Calculated properties

PrRuGe in P4/nmm / PBEsol, harmonic / vibrational entropy at 298 K (PBEsol): 108.6 J/(mol K) / PBEsol frequency of the softest cell-doubling mode (negative values denote imaginary modes): 31 1/cm / PBEsol wavenumber of the highest mode at q = 0 with no LO-TO correction: 257 1/cm / mean vibrational frequency calculated with the PBEsol functional: 150 1/cm / harmonic ZPVE at the GGA-PBEsol level: 28.0 meV per atom / ratio of upper to lower edge frequency of the lowest phonon band gap (PBEsol, 1 if no gap): 1.08
Cu3TeS3Cl in R3m / PBEsol, harmonic / vibrational entropy at 298 K (PBEsol): 287.2 J/(mol K) / PBEsol frequency of the softest cell-doubling mode (negative values denote imaginary modes): 35 1/cm / PBEsol wavenumber of the highest mode at q = 0 with no LO-TO correction: 350 1/cm / mean vibrational frequency calculated with the PBEsol functional: 174 1/cm / harmonic ZPVE at the GGA-PBEsol level: 32.4 meV per atom / ratio of upper to lower edge frequency of the lowest phonon band gap (PBEsol, 1 if no gap): 1.24 [measured: highest zone-centre phonon = 359 cm⁻¹ (powder, Raman)]
CoSb2O6 in P-31m / PBEsol, harmonic / vibrational entropy at 298 K (PBEsol): 165.6 J/(mol K) / PBEsol frequency of the softest cell-doubling mode (negative values denote imaginary modes): 76 1/cm / PBEsol wavenumber of the highest mode at q = 0 with no LO-TO correction: 613 1/cm / mean vibrational frequency calculated with the PBEsol functional: 366 1/cm / harmonic ZPVE at the GGA-PBEsol level: 68.1 meV per atom / ratio of upper to lower edge frequency of the lowest phonon band gap (PBEsol, 1 if no gap): 1.13
Rb2SiF6 in Fm-3m / PBEsol, harmonic / vibrational entropy at 298 K (PBEsol): 261.9 J/(mol K) / PBEsol frequency of the softest cell-doubling mode (negative values denote imaginary modes): 39 1/cm / PBEsol wavenumber of the highest mode at q = 0 with no LO-TO correction: 709 1/cm / mean vibrational frequency calculated with the PBEsol functional: 293 1/cm / harmonic ZPVE at the GGA-PBEsol level: 54.4 meV per atom / ratio of upper to lower edge frequency of the lowest phonon band gap (PBEsol, 1 if no gap): 1.75 [measured: highest zone-centre phonon = 732 cm⁻¹ (powder, infrared absorption in Nujol mull)]